First-principles data

When YSiTe<sub>3</sub> (R-3, no. 148) is calculated with optB86b-vdW, the net magnetization is 0.00 μB per atom. When Hf<sub>2</sub>ZrC<sub>2</sub>N (P-3m1, no. 164) (lattice parameters set to Hf<sub>2</sub>TaC<sub>2</sub>N values) is calculated with r2SCAN, the density of states within about 0.2 eV of the Fermi energy is 0.150 states/eV per atom, the isotropically averaged Drude plasma energy is 5.538 eV, the bare in-plane plasma frequency ω<sub>p</sub>,ab is 6.047 eV, the unscreened plasma frequency along c is 4.345 eV, the (ρλ)_avg over directions is 15.47 10⁻¹⁶ Ω m² and the in-plane ρ<sub>0</sub> × λ (⊥ c) is 13.02 10⁻¹⁶ Ω m². We ran r2SCAN on PdHg (Imma, no. 74) and found that its V/N is 17.6 A^3/atom. In experiments on PdHg (P4/mmm), the volume is 16.91 Å³/atom (diffraction). When Gd<sub>2</sub>Sb (I4/mmm, no. 139) is calculated with r2SCAN, the rigidity modulus is 26 GPa and the Young's modulus is 68 GPa. When MgB<sub>4</sub>C<sub>2</sub>N<sub>2</sub> (Cmce, no. 64) is calculated with r2SCAN, the V/N is 9.7 A^3/atom. When Rb2KBiF6 (rubidium potassium bismuth fluoride) (C2/m) is calculated with HSE06, the V/N is 21.3 A^3/atom. In experiments on Rb2KBiF6 (Fm-3m), the volume is 20.56 Å³/atom (diffraction). When CsCl-type CaPd (Pm-3m) is calculated with PET-OMAD-S (machine-learned potential), the V/N is 20.8 A^3/atom. We ran PET-OMat-S (machine-learned potential) on CaSn<sub>2</sub>Sb<sub>2</sub> (P-3m1, no. 164) and found that its lowest zone-centre optic mode frequency (negative when imaginary) is 52.70 cm⁻¹. We ran r2SCAN+rVV10 on BaCd<sub>2</sub>P<sub>2</sub> (P-3m1, no. 164) and found that its rigidity modulus is 36 GPa and its Young's modulus is 89 GPa. When RbKO (F-43m, no. 216) is calculated with PBEsol, of the electrons alone, at long wavelengths, the index of refraction is 1.843 and the optical birefringence is 0.000. We ran r2SCAN+U on CuCoMnF6 (copper cobalt manganese fluoride) (P21) and found that its net magnetization is 0.78 μB per atom. When ReC<sub>4</sub>N<sub>3</sub> (R-3c, no. 167) is calculated with r2SCAN, the density ρ is 5.75 g/cm^3, the E<sub>hull</sub> (compound itself excluded from the hull) is 976 meV atom⁻¹, the atomization energy per atom is 5.59 eV per atom and the total DOS at the Fermi energy is 0.03 per eV per atom. We ran r2SCAN+rVV10 on FeIn<sub>2</sub>Se<sub>4</sub> (R3m, no. 160) and found that its density ρ is 5.48 g/cm^3, its E<sub>hull</sub> (compound itself excluded from the hull) is 72 meV atom⁻¹, its atomization energy per atom is 3.52 eV per atom and its total DOS at the Fermi energy is 0.16 per eV per atom. We ran PBE on YNi2 (P6/mmm) and found that its rigidity modulus is 39 GPa and its Young's modulus is 103 GPa. We ran PBEsol on LaIn<sub>2</sub> (Imma, no. 74) and found that its net magnetization is 0.00 μB per atom. We ran r2SCAN on YAl<sub>2</sub>Ge (P4/mmm, no. 123) and found that its V/N is 19.4 A^3/atom. We ran PET-OMAD-S (machine-learned potential) on ZnSiN2 (R-3m) and found that its V/N is 8.5 A^3/atom. We ran PBEsol on Cd2HgSe3 (I-4m2) and found that its C44 is 22.07 GPa, its VRH Poisson's ratio is 0.369, its polycrystalline P-wave velocity is 3.346 km/s, its isotropic aggregate V<sub>S</sub> is 1.525 km/s and its elastic-constant Debye temperature T<sub>D</sub> is 167.5 K. When Sc2InYN4 (Cmmm) is calculated with PET-OMat-S (machine-learned potential), the bulk modulus is 168 GPa. When AcTiSi<sub>3</sub> (P6<sub>3</sub>/mmc, no. 194) is calculated with r2SCAN, the E<sub>form</sub> is -0.64 eV per atom. When AcBiOS<sub>2</sub> (C2/m, no. 12) is calculated with rev-vdW-DF2, the E<sub>form</sub> is -1.85 eV per atom. We ran r2SCAN+D3 on orthorhombic I (Cmce) and found that its V/N is 41.6 A^3/atom. As measured, it has a volume of 41.15 Å³/atom (100 K, diffraction). When SrC4O4 (C2/c) is calculated with r2SCAN, the clamped-ion permittivity ε<sub>∞</sub> computed with the r2SCAN functional is 3.00. When KMg(CO3)(HCO3)·H2O (P1) is calculated with PBE0, the calculated min. direct gap is 6.95 eV, the density ρ is 2.31 g/cm^3 and the E<sub>hull</sub> (compound itself excluded from the hull) is 50 meV atom⁻¹. We ran HSE06 on Na<sub>2</sub>LiAlF<sub>6</sub> (R3, no. 146) and found that its calculated min. direct gap is 9.89 eV. We ran PBE on TiTaC2 (I41/amd) (remark: doubtful: it includes the strain energy of another functional's geometry) and found that its E<sub>form</sub> is -0.83 eV per atom. When MoO<sub>2</sub>Cl<sub>2</sub> (P4/mbm, no. 127) is calculated with PBE, the E<sub>form</sub> is -1.50 eV per atom. In experiments on MoO2Cl2 (phase not stated), the formation enthalpy is -727 kJ/mol, or -1.51 eV/atom (298 K, hydrolysis calorimetry). When a neutral Bi<sub>Ti</sub> center (6-fold site) in NaBiTi<sub>2</sub>O<sub>6</sub> (R3, no. 146) (40-atom simulation cell, with respect to the elemental phases) is calculated with MACE-MPA-0 (machine-learned potential), the formation energy is 7.08 eV. When SbCl3 (P63/mmc) is calculated with HSE06, the calculated energy gap is 3.43 eV. We ran PBEsol on Ti<sub>2</sub>CuAl (I4/mmm, no. 139) and found that its lowest zone-centre optic mode frequency (negative when imaginary) is 163.9 cm⁻¹. When Rb<sub>2</sub>SiO<sub>3</sub> (Cmcm, no. 63) is calculated with PBE, the E<sub>form</sub> is -2.25 eV per atom. When Rb2SiO3 (phase not stated) is measured, the formation enthalpy is -365.1 kcal/mol (298 K). We ran PBEsol+SOC on ordered BeSe<sub>0.5</sub>S<sub>0.5</sub> (P-4m2, no. 115) (4/4 superlattice) and found that its calculated energy gap is 2.16 eV.